DFT results

TiNb3O6 (R-3) by r2SCAN+U, harmonic → vibrational contribution to the entropy at T = 298 K from r2SCAN with a Hubbard U correction 169 J/(mol K), wavenumber of the softest cell-doubling mode from r²SCAN+U (negative when imaginary) 66 cm^-1, ratio of upper to lower edge of the lowest phonon band gap (r2SCAN+U, 1 if no gap) 1.02, highest zone-centre mode frequency from r²SCAN+U, neglecting LO–TO splitting 735 cm^-1, r2SCAN+U most negative phonon frequency (0 if no imaginary modes) 0 cm^-1, r2SCAN+U frequency of the lowest zone-center optical mode (imaginary reported as negative) 142 cm^-1
cubic perovskite potassium nickel trifluoride (KNiF3) by harmonic phonons (r2SCAN+U, with PBE+U's Born charges) → vibrational contribution to the entropy at T = 298 K from r2SCAN with a Hubbard U correction 133.0 J/(mol K), wavenumber of the softest cell-doubling mode from r²SCAN+U (negative when imaginary) 79 cm^-1, ratio of upper to lower edge of the lowest phonon band gap (r2SCAN+U, 1 if no gap) 1.09, highest zone-centre mode frequency from r²SCAN+U, neglecting LO–TO splitting 446 cm^-1, r2SCAN+U most negative phonon frequency (0 if no imaginary modes) 0 cm^-1, r2SCAN+U frequency of the lowest zone-center optical mode (imaginary reported as negative) 139 cm^-1; vs experimental value: highest zone-centre phonon 448 cm⁻¹ (at room temperature, by infrared reflectivity)
Li9Cr2F15 (P-1) by harmonic phonons (r2SCAN+U, with PBEsol+U's Born charges) → vibrational contribution to the entropy at T = 298 K from r2SCAN with a Hubbard U correction 491 J/(mol K), wavenumber of the softest cell-doubling mode from r²SCAN+U (negative when imaginary) 26 cm^-1, ratio of upper to lower edge of the lowest phonon band gap (r2SCAN+U, 1 if no gap) 1, highest zone-centre mode frequency from r²SCAN+U, neglecting LO–TO splitting 659 cm^-1, r2SCAN+U most negative phonon frequency (0 if no imaginary modes) 0 cm^-1, r2SCAN+U frequency of the lowest zone-center optical mode (imaginary reported as negative) 52 cm^-1
Na2MnTeO6 (R3) by harmonic phonons (r2SCAN+U, with PBE+U's Born charges) → vibrational contribution to the entropy at T = 298 K from r2SCAN with a Hubbard U correction 175 J/(mol K), wavenumber of the softest cell-doubling mode from r²SCAN+U (negative when imaginary) 56 cm^-1, ratio of upper to lower edge of the lowest phonon band gap (r2SCAN+U, 1 if no gap) 1.02, highest zone-centre mode frequency from r²SCAN+U, neglecting LO–TO splitting 689 cm^-1, r2SCAN+U most negative phonon frequency (0 if no imaginary modes) 0 cm^-1, r2SCAN+U frequency of the lowest zone-center optical mode (imaginary reported as negative) 191 cm^-1